Calculated properties

1. La3Co in Pnma: DFT-r2SCAN calculated Eg 0.00 eV; vs experimental value: band gap = 0 eV (a metal, no gap)